HSE06 predicts that CIn$_2$O (No. 166) (remark: without LO-TO splitting) has a top zone-centre optical mode of 555 cm^-1.

PET-OMat-S+D3(BJ) (machine-learned potential) gives AlHg$_2$LiSe$_4$ (No. 82) (remark: without LO-TO splitting) a top zone-centre optical mode of 384 cm^-1.

LDA predicts that a nanosheet of chromium ditelluride (remark: without LO-TO splitting) has a top zone-centre optical mode of 238 cm^-1.

HSE06 gives L12 Rh$_3$Ta (+1.2% uniaxial strain along [001]) (remark: without LO-TO splitting) a top zone-centre optical mode of 242 cm^-1.

PBEsol predicts that nickel disulfide (No. 58) (remark: without LO-TO splitting) has a top zone-centre optical mode of 415 cm^-1. In experiments on NiS2 (Pa-3), the highest zone-centre phonon is 490 cm⁻¹ (Raman).

HSE06 predicts that FePdPt$_2$ (No. 123) (+1.5% uniaxial strain along [110]) (remark: without LO-TO splitting) has a top zone-centre optical mode of 220 cm^-1.

PBEsol gives Cu$_3$Ni$_2$Zn (No. 191) (remark: without LO-TO splitting) a top zone-centre optical mode of 407 cm^-1.

CHGNet 0.3.0 (machine-learned potential) predicts that tungsten trioxide (No. 221) (+4.5% shear strain between [001] and [110]) (remark: without LO-TO splitting) has a top zone-centre optical mode of 524 cm^-1.